DFT results

compound & space group & system & method & remark & result & measured \\
\hline
MgAuGa$_4$ & I4/mcm & - & r2SCAN meta-GGA & - & share of sunlight that a flat surface absorbs 28 %; plasmonic quality −ε1/ε2 at 633 nm 0.42; reflectance at 633 nm 73 %; transmittance of daylight through a film 10 nm thick 11 %; contrast of the reflectance between polarisations at 633 nm 14 points; mean ε2 of the transitions between bands from 800 to 2500 nm 61.2 & - \\
ZrTiHf$_2$N$_4$ & I-4m2 & - & PET-MAD-S 1.6 (machine-learned potential) & - & volume 11 Å³/atom & - \\
Hg$_7$Ga$_{11}$Ge$_7$P$_{25}$ & P1 & - & r2SCAN meta-GGA & - & formation energy -0.2 eV/atom & - \\
CoMnF4 & I41md & - & r2SCAN+U+rVV10 & - & largest atomic moment 4.21 μB; magnetisation 0.00 T; lead of parallel spins over the best other order -21 meV per magnetic atom & - \\
(110)-oriented B1 indium mononitride surface & - & 9.9-Å-thick slab & PBE+D3 & - & work function 4.2 eV & - \\
AlMoCl$_6$ & P-1 & - & r2SCAN+rVV10 & - & density 3.10 g/cm³; cohesive energy 3.76 eV/atom & - \\
NaB$_3$O$_5$ (sodium triborate) & C222$_1$ & - & r2SCAN+rVV10 & - & volume 10 Å³/atom & NaB3O5 (P21/c): volume 11.12 Å³/atom (diffraction) \\
AuAg$_2$Sb & P-3m1 & - & DFT (PBEsol) & - & density of states within about 0.2 eV of the Fermi level 0.326 states/eV per atom; mean Fermi velocity 9.912 10⁵ m/s; Drude plasma energy (mean over directions) 7.740 eV; Drude plasma energy (in the basal plane) 8.154 eV; Drude plasma energy (along c) 6.839 eV; resistivity times mean free path, ρλ (mean over directions) 10.06 10⁻¹⁶ Ω m² & - \\
hcp scandium & P6$_3$/mmc & - & r2SCAN meta-GGA & - & density 2.989 g/cm³; mean distance to the nearest neighbour 3.232 Å; lattice constant a 3.332 Å; lattice constant c 5.195 Å; mean distance from the Sc site to its 12 nearest neighbours 3.282 Å & density 2.99 g/cm³ (hexagonal, 298 K), a = 3.309, c = 5.268 Å (hexagonal close packed, 298 K, average of several determinations) \\
RbMgScF$_6$ & F-43m & temperature: 300 & r2SCAN meta-GGA & - & lattice thermal conductivity in its best direction at 300 K by the Boltzmann equation in r2SCAN 4.46 W/(m K); lattice thermal conductivity in its worst direction at 300 K by the Boltzmann equation in r2SCAN 4.46 W/(m K); ratio of the best direction's lattice thermal conductivity to the worst's at 300 K by the Boltzmann equation in r2SCAN 1.00; mean lattice thermal conductivity with one isotope of each element at 300 K by the Boltzmann equation in r2SCAN 4.49 W/(m K); mean width of the phonons, as a share of their frequency, at 300 K by the Boltzmann equation in r2SCAN 2.3 %; free path beyond which half of the heat is carried at 300 K by the Boltzmann equation in r2SCAN 7.1 nm & - \\
β-NiZn & Pm-3m & - & revPBE+SOC & - & calculated band gap 0.0 eV & - \\
CrBrCl$_2$ & C2/m & - & r2SCAN+U+rVV10 & the magnetic order is undecided & net magnetic moment 0.8 μB/atom & - \\
9R metallic lithium & R-3m & - & AM05 & - & calculated band gap 0.0 eV & band gap 0 eV (a metal, no gap) \\
LaBiOSe$_2$ & R-3m & - & r2SCAN with spin-orbit coupling & - & spin splitting at the valence edge in r2SCAN 0.000 meV; Rashba coefficient of the valence edge in r2SCAN 0.00 eV Å; spin splitting at the conduction edge in r2SCAN 0.000 meV; Rashba coefficient of the conduction edge in r2SCAN 0.00 eV Å; valley splitting of the valence edge in r2SCAN 0.000 meV & - \\
Tb$_2$Mg$_3$Ni$_3$ & Cmmm & - & DFT (PBEsol) & - & density 6.09 g/cm³; states at Fermi level 0.79 per eV per atom & - \\
KCr$_3$Se$_3$S$_2$ & C2/m & - & DFT (PBE) & - & density 4.35 g/cm³; energy above competing phases 14 meV/atom; cohesive energy 3.77 eV/atom & - \\